orthorhombic Be<sub>25</sub>As<sub>2</sub>Te<sub>27</sub> (Imm2), close pair / PBEsol / calculated widest gap in the density of states around E<sub>F</sub>: 0.469 eV / calculated HOMO-LUMO energy gap ΔE<sub>HL</sub>: 0.469 eV
MgSnC2O6 (R-3), neutral Sn vacancy, 40-atom cell / DSH / calculated widest gap in the density of states around E<sub>F</sub>: 4.908 eV / calculated HOMO-LUMO energy gap ΔE<sub>HL</sub>: 4.908 eV
rhombohedral Li<sub>4</sub>CuBr<sub>5</sub> (R3m), Te substituting for Br (Te<sub>Br</sub>) (site 3 of 5), 1 in 15 / BLYP / calculated widest gap in the density of states around E<sub>F</sub>: 2.558 eV / calculated HOMO-LUMO energy gap ΔE<sub>HL</sub>: 0.000 eV
PtSSe, free-standing 2D crystal / r2SCAN / calculated widest gap in the density of states around E<sub>F</sub>: 1.668 eV / calculated HOMO-LUMO energy gap ΔE<sub>HL</sub>: 1.668 eV
rutile germania, Na substituting for Ge (Na<sub>Ge</sub>), 1 in 16 / r2SCAN0 / calculated widest gap in the density of states around E<sub>F</sub>: 2.461 eV / calculated HOMO-LUMO energy gap ΔE<sub>HL</sub>: 0.546 eV / M<sub>tot</sub> per cell: 3 μB / largest local magnetic moment (spin contribution): 0.590 μB [lab value: undoped GeO2 (rutile, P42/mnm): band gap = 4.68 eV]
JBW zeolite silicon dioxide, neutral missing Si atom (v<sub>Si</sub>) (site 1 of 2), 36-atom cell / HISS / calculated widest gap in the density of states around E<sub>F</sub>: 2.661 eV / calculated HOMO-LUMO energy gap ΔE<sub>HL</sub>: 0.330 eV / M<sub>tot</sub> per cell: 4 μB / largest local magnetic moment (spin contribution): 0.803 μB [lab value: undoped SiO2 (quartz, P3121): band gap = 9.0 eV (approximate)]
Pb6S5Se (P-3m1), I substituting for S (site 2 of 3), 1 in 15 / HSE06 / calculated widest gap in the density of states around E<sub>F</sub>: 0.815 eV / calculated HOMO-LUMO energy gap ΔE<sub>HL</sub>: 0.000 eV
trigonal Cd<sub>5</sub>ZnS<sub>4</sub>Te<sub>2</sub> (P3m1), P substituting for Te (P<sub>Te</sub>) (site 2 of 2), 1 in 8 / HSE06 (remark: doubtful: the run may have ended in a false, metastable or unconverged electronic or spin state) / calculated widest gap in the density of states around E<sub>F</sub>: 0.602 eV / M<sub>tot</sub> per cell: 0.000 μB / largest local magnetic moment (spin contribution): 0.000 μB
rhombohedral Al<sub>6</sub>BP<sub>7</sub> (R3m) / HSE06 / calculated widest gap in the density of states around E<sub>F</sub>: 1.863 eV / calculated HOMO-LUMO energy gap ΔE<sub>HL</sub>: 1.863 eV
tetragonal cesium monouranate (Cs<sub>2</sub>UO<sub>4</sub>) (I4/mmm), Nb substituting for U (Nb<sub>U</sub>), 1 in 5 / HSE06 (remark: doubtful: the run may have ended in a false, metastable or unconverged electronic or spin state) / calculated widest gap in the density of states around E<sub>F</sub>: 3.469 eV / calculated HOMO-LUMO energy gap ΔE<sub>HL</sub>: 0.000 eV / largest local magnetic moment (spin contribution): 0.191 μB
hexagonal ZnIn2S4 (P-3m1) / HSE06+D3(BJ) / calculated widest gap in the density of states around E<sub>F</sub>: 1.106 eV / calculated HOMO-LUMO energy gap ΔE<sub>HL</sub>: 1.106 eV [lab value: ZnIn2S4 (phase not stated): band gap = 2.4 eV]
rhombohedral HfZr<sub>2</sub>S<sub>6</sub> (R-3), Sn substituting for Hf (Sn<sub>Hf</sub>), 1 in 4 / HSE06+D3(BJ) / calculated widest gap in the density of states around E<sub>F</sub>: 1.454 eV / calculated HOMO-LUMO energy gap ΔE<sub>HL</sub>: 1.454 eV
nickel(II) orthosilicate spinel / HSE06 / calculated widest gap in the density of states around E<sub>F</sub>: 4.652 eV / calculated HOMO-LUMO energy gap ΔE<sub>HL</sub>: 4.652 eV / largest local magnetic moment (spin contribution): 1.742 μB [lab value: Ni2SiO4 (Pnma): ordered moment = 2.08 μB (for Ni, the larger of two sites' moments, at 2 K, by neutron diffraction, on a powder)]
cubic TiRuAl<sub>2</sub> (F-43m), Sc substituting for Ti (Sc<sub>Ti</sub>), 1 in 16 / PBEsol / calculated widest gap in the density of states around E<sub>F</sub>: 0.457 eV / calculated HOMO-LUMO energy gap ΔE<sub>HL</sub>: 0.000 eV
rhombohedral Ga<sub>7</sub>P<sub>6</sub>As (R3), Cd substituting for Ga (Cd<sub>Ga</sub>) (site 3 of 3), 1 in 14 / r2SCAN / calculated widest gap in the density of states around E<sub>F</sub>: 1.767 eV / calculated HOMO-LUMO energy gap ΔE<sub>HL</sub>: 0.000 eV
thoreaulite (Ta<sub>2</sub>SnO<sub>6</sub>), vanadium substituting for Sn, 1 in 4 / PBEsol (remark: doubtful) / calculated widest gap in the density of states around E<sub>F</sub>: 1.501 eV
trigonal CdZnSSe (P3m1), Cl substituting for S (Cl<sub>S</sub>) (next to 4 Cd), 6.25% Cl / r2SCAN / calculated widest gap in the density of states around E<sub>F</sub>: 1.067 eV / calculated HOMO-LUMO energy gap ΔE<sub>HL</sub>: 0.000 eV [lab value: Cd0.5Zn0.5S0.5Se0.5 (wurtzite, P63mc): band gap = 2.45 eV (film, 300 K, optical transmission)]
Al8NP7 (P-4m2), neutral P-on-N antisite, 64-atom cell / HSE06 / calculated widest gap in the density of states around E<sub>F</sub>: 1.789 eV / calculated HOMO-LUMO energy gap ΔE<sub>HL</sub>: 1.789 eV
triclinic SrMoN<sub>3</sub> (P1) / r2SCAN / calculated widest gap in the density of states around E<sub>F</sub>: 0.831 eV / calculated HOMO-LUMO energy gap ΔE<sub>HL</sub>: 0.831 eV
GeClBr (Pmn21), Sb substituting for Ge, 1 in 8 / r2SCAN+rVV10 / calculated widest gap in the density of states around E<sub>F</sub>: 0.789 eV / calculated HOMO-LUMO energy gap ΔE<sub>HL</sub>: 0.566 eV
matlockite-type BaFCl (P4/nmm) / LDA / calculated widest gap in the density of states around E<sub>F</sub>: 5.662 eV / calculated HOMO-LUMO energy gap ΔE<sub>HL</sub>: 5.662 eV
tetragonal SnSi<sub>9</sub> (I-4), neutral Si interstitial (Si<sub>i</sub>), 30-atom cell / rVV10 / calculated widest gap in the density of states around E<sub>F</sub>: 0.576 eV / calculated HOMO-LUMO energy gap ΔE<sub>HL</sub>: 0.000 eV
zinc blende gallium(III) nitride / HSE06 / calculated widest gap in the density of states around E<sub>F</sub>: 3.043 eV / calculated HOMO-LUMO energy gap ΔE<sub>HL</sub>: 3.043 eV [lab value: band gap = 3.3 eV (cubic)]
Cd6SSe4Te (Cm), neutral H interstitial, 36-atom cell / r2SCAN+D3(BJ)-ATM / calculated widest gap in the density of states around E<sub>F</sub>: 0.820 eV / calculated HOMO-LUMO energy gap ΔE<sub>HL</sub>: 0.000 eV
monoclinic Ba<sub>2</sub>MnO<sub>3</sub> (C2/c), Sr substituting for Ba (Sr<sub>Ba</sub>) (site 2 of 2), 1 in 8 / HISS (remark: not the ground state) / calculated widest gap in the density of states around E<sub>F</sub>: 3.494 eV / calculated HOMO-LUMO energy gap ΔE<sub>HL</sub>: 3.494 eV / M<sub>tot</sub> per cell: 20 μB / largest local magnetic moment (spin contribution): 4.187 μB
GaAl5N5P (Cm), neutral Al vacancy (site 2 of 5), 36-atom cell / PBEsol / calculated widest gap in the density of states around E<sub>F</sub>: 1.374 eV / calculated HOMO-LUMO energy gap ΔE<sub>HL</sub>: 0.000 eV
monoclinic AgNCO (P2<sub>1</sub>/m), H substituting for O (H<sub>O</sub>), 1 in 8 / DD-PBE0 / calculated widest gap in the density of states around E<sub>F</sub>: 3.130 eV / calculated HOMO-LUMO energy gap ΔE<sub>HL</sub>: 2.378 eV / M<sub>tot</sub> per cell: 1 μB / largest local magnetic moment (spin contribution): 0.314 μB
orthorhombic In<sub>4</sub>P<sub>3</sub>As (Pmm2), Sb substituting for As (Sb<sub>As</sub>), 1 in 4 / GW (G0W0 from HSE06) / calculated widest gap in the density of states around E<sub>F</sub>: 0.921 eV / calculated HOMO-LUMO energy gap ΔE<sub>HL</sub>: 0.921 eV
cubic zinc telluride (ZnTe) (F-43m), Sn substituting for Zn (Sn<sub>Zn</sub>), 1 in 16 / HSE06 / calculated widest gap in the density of states around E<sub>F</sub>: 1.156 eV / calculated HOMO-LUMO energy gap ΔE<sub>HL</sub>: 1.156 eV [lab value: undoped ZnTe (F-43m): band gap = 2.26 eV (298 K)]
monoclinic TlZnCl<sub>3</sub> (Cc), I substituting for Cl (I<sub>Cl</sub>) (site 2 of 3), 1 in 18 / HSE06 / calculated widest gap in the density of states around E<sub>F</sub>: 4.863 eV / calculated HOMO-LUMO energy gap ΔE<sub>HL</sub>: 4.863 eV
LiScSi2O6 (C2/c), P substituting for O (4-fold site), 1 in 24 / HSE06 / calculated widest gap in the density of states around E<sub>F</sub>: 2.274 eV / calculated HOMO-LUMO energy gap ΔE<sub>HL</sub>: 2.021 eV / M<sub>tot</sub> per cell: 1 μB / largest local magnetic moment (spin contribution): 0.382 μB
cotunnite-type manganese difluoride, neutral missing F atom (v<sub>F</sub>) (3-fold site), 24-atom cell / r2SCAN (remark: not the ground state) / calculated widest gap in the density of states around E<sub>F</sub>: 1.487 eV / calculated HOMO-LUMO energy gap ΔE<sub>HL</sub>: 0.241 eV [lab value: undoped MnF2 (rutile, P42/mnm): band gap = 9.0 eV]